Computed values

Sr4Ag3In [Pmm2] by r2SCAN -> interband ε2 (0.5 eV) 77, interband ε2 (0.75 eV) 46, interband ε2 (1 eV) 27, interband ε2 (1.25 eV) 19, interband ε2 (1.5 eV) 15, interband ε2 (2 eV) 8.6
SnCoF6 [No. 87], opposite spins on successive (101) layers by HISS -> net magnetic moment 0.00 μB/atom
Mg2Sn2As3P [C2] by r²SCAN+rVV10 -> hole mass in the heaviest direction 1.28 mₑ, holes' distance to the next band at their edge 0.11 eV, holes' least distance to the next band, among the states near their edge 0.04 eV, distance from the holes' edge to the other spin's 0.00 eV
V4W4Ta [No. 139] by r²SCAN+rVV10 -> calculated band gap 0.00 eV
ZnAg2SiO4 [No. 82], mobile holes (h⁺) by r²SCAN + spin-orbit coupling (remark: The undoped crystal's own electrons and holes change the coefficient by 10 μV/K or more up to 10¹⁸ per cm³ at 600 K and up to 10¹⁹ at 900 K, and the second set's often at heavier doping and lower temperature too. Those values, of which some even have their sign reversed, hang on the gap, and on giving electrons and holes the same relaxation time. r2SCAN usually makes a gap too narrow. HSE06 gives these bands a gap of 2.06 eV) -> Seebeck coefficient at 600 K (doping 1e+18 per cm³) 789 μV/K, Seebeck coefficient at 600 K (doping 1e+19 per cm³) 640 μV/K, Seebeck coefficient at 600 K (doping 1e+20 per cm³) 442 μV/K, Seebeck coefficient at 600 K (doping 1e+21 per cm³) 245 μV/K
CaRh3O6 [P21/m] by r²SCAN shifted to the HSE06 gap -> refractive index at 589 nm (along a) 2.98, refractive index at 589 nm (perpendicular to the ab plane) 3.05, refractive index at 589 nm (along b) 3.50
Al3Ba2 [No. 71] by r2SCAN -> states at the Fermi level 0.59 per eV per atom
PbRbPS4 [No. 62] by r²SCAN+rVV10 shifted to the HSE06 gap -> refractive index at 589 nm (along a) 2.38, refractive index at 589 nm (along b) 2.42, refractive index at 589 nm (along c) 2.50
TiHf2Se3S3 [No. 1] by r²SCAN+D3(BJ) -> calculated band gap 0.55 eV
Bi4Au3CuAg4 [No. 121], in the unit cell of Ag4CuAu3Sb4 by PBEsol (remark: without LO-TO splitting) -> highest zone-center phonon frequency 163 cm-1
NbRu(111)/Ca3Ti2O7(100) interface by r²SCAN+rVV10 -> shortest distance across 1.95 Å, interface dipole 1.56 eV
aluminum(111)/ZrW2(111) interface by r²SCAN+rVV10 -> work of separation 4.36 J/m², shortest distance across 2.70 Å, contact potential -0.950 eV
CaAl2Si2-type Mg2BaAs2 [No. 164], at a temperature of 300 K by r²SCAN+rVV10 -> cubic forces at classical thermal displacements percent of harmonic 18, four phonon percent of heat carrying phonons scattering 7, tunnelling percent of conductivity 1
GaIn5Mg [No. 123] by r2SCAN -> volume 24.8 Å³/atom
SnRb2Te2S [No. 2] by r²SCAN+rVV10 -> electron density of states mass 0.68 m_e, effective density of conduction states at 300 K 1.4e+19 per cm³, distance to the next conduction band 0.23 eV, hole mass 2.1 m_e, hole density of states mass 3.0 m_e, effective density of valence states at 300 K 1.3e+20 per cm³
γ-PbGe4O9 by G0W0+BSE -> binding energy of the lowest direct exciton 0.827 eV, energy of the lowest bright exciton 4.767 eV, refractive index at 589 nm with excitons 2.046; vs measured: PbGe4O9 (otjisumeite): refractive index 1.943 (single crystal, at 589 nm, greatest principal value)
KBa4O5 [I4/m], (110) surface by r²SCAN+rVV10 -> surface energy 0.59 J/m2
MnCs2Po2 [No. 72] by r²SCAN+rVV10 -> hole mass (along a) 2.3 m_e, hole mass (along c) 2.9 m_e
Mn3P2 [No. 12] by r2SCAN -> plasma frequency 2.04 eV, rms Fermi velocity 2.20 ×10⁵ m/s, resistivity times mean free path 28.2 ×10⁻¹⁶ Ω m², lowest plasma frequency 1.81 eV, highest plasma frequency 2.32 eV, resistivity times mean free path along best axis 22.3 ×10⁻¹⁶ Ω m²
AlSb2Se2Cl4 [No. 2] by HSE06 -> calculated least direct gap 1.83 eV, calculated band gap with spin-orbit coupling 1.61 eV, calculated least direct gap with spin-orbit coupling 1.70 eV
SnBa3P3 [No. 14] by r²SCAN+rVV10 -> mean Bader charge (Ba) 1.34 e, mean Bader charge (Sn) 0.58 e, mean Bader charge (P) -1.54 e
AlCu2Pd8 [No. 12] by r2SCAN -> quadrupole coupling size (Al) 1.86 MHz, highest NQR line (Al) 0.543 MHz
VF3 [No. 221] by OFR2 -> density of states within about 0.4 eV of the Fermi level 0.603 states/eV per atom, spin polarisation near the Fermi level 100 %, largest spin moment on one atom 1.863 μB
RuRhGa2 [Fm-3m] by r2SCAN -> calculated band gap 0.00 eV
Li2Zr4O9 [P-3c1] by r2SCAN -> depth of the self-trapped hole's level 2.09 eV, hole self-trapping energy 0.801 eV
V2W3Mo2 [C2/m] by r2SCAN -> interband ε2 (0.5 eV) 61, interband ε2 (0.75 eV) 47, interband ε2 (1 eV) 41, interband ε2 (1.25 eV) 37, interband ε2 (1.5 eV) 32, interband ε2 (2 eV) 25
NiAs-type MgTe, I-for-Te substitution, at the chemical potential limit most favorable to the defect by r²SCAN+rVV10 with HSE06 band edges -> formation energy with Fermi level at valence band top (charge +1) -1.06 eV, formation energy with Fermi level at valence band top (charge 0) 0.43 eV
BiGeTe3 [No. 162], at a temperature of 600 K by r²SCAN+rVV10 -> lattice thermal conductivity (a) 1.2 W/(m K), lattice thermal conductivity (b) 1.2 W/(m K), lattice thermal conductivity (c) 0.45 W/(m K)
RbYS2 [P-3m1], on the lattice of RbScS2 by PBEsol -> calculated band gap 1.83 eV; vs measured: RbYS2 (R-3m): band gap 4.04 eV (doped, band edge in photoluminescence excitation)
Hf4BN3 [No. 221] by r2SCAN -> density 13.15 g/cm³, energy above competing phases 0 meV/atom, cohesive energy 7.42 eV/atom, states at Fermi level 0.26 per eV per atom
Sn2Mg2AsP3 [No. 5] by HSE06+D3 -> calculated least direct gap 2.11 eV, density 3.84 g/cm³, energy above competing phases 34 meV/atom
gold(111)/hexagonal cadmium selenide (0001)A interface by r²SCAN+rVV10 -> shortest distance across 2.89 Å, interface dipole 0.40 eV